Sn2BaGeBr8 [P2/m]
functional: r2SCAN+rVV10
cell volume per atom: 34.9 A^3/atom

Cd3HgTe4 [I-42m]
functional: r2SCAN+rVV10
cell volume per atom: 34.6 A^3/atom

Mo2VTa [C2/m]
functional: r2SCAN+D3(BJ)-ATM+SOC
cell volume per atom: 15.5 A^3/atom

Nd2O2S [P-3m1]
functional: r2SCAN
remark: doubtful: the cell isn't fully relaxed
cell volume per atom: 18.3 A^3/atom
observed: volume = 18.31 Å³/atom (diffraction)

SnSiO4 [P2/c]
functional: BEEF-vdW
cell volume per atom: 10.0 A^3/atom

OsK2O2F4 [C2/m]
functional: PBEsol
remark: doubtful: two programs disagree under PBEsol
cell volume per atom: 14.4 A^3/atom

NbW2VC4 [Cmmm]
functional: HSE06
cell volume per atom: 10.0 A^3/atom

W5V4Nb2 [P-1]
functional: r2SCAN
cell volume per atom: 15.3 A^3/atom

SnZrAg6Se8 [Amm2]
functional: PET-OMat-S (machine-learned potential)
cell volume per atom: 27.9 A^3/atom

MgTaPt2 [Fm-3m]
functional: MACE-MPA-0 (machine-learned potential)
cell volume per atom: 16.7 A^3/atom

Zr2PON [Pbca]
functional: r2SCAN+rVV10
cell volume per atom: 14.4 A^3/atom

Ni31Li2O32 [R-3m]
functional: r2SCAN
cell volume per atom: 9.0 A^3/atom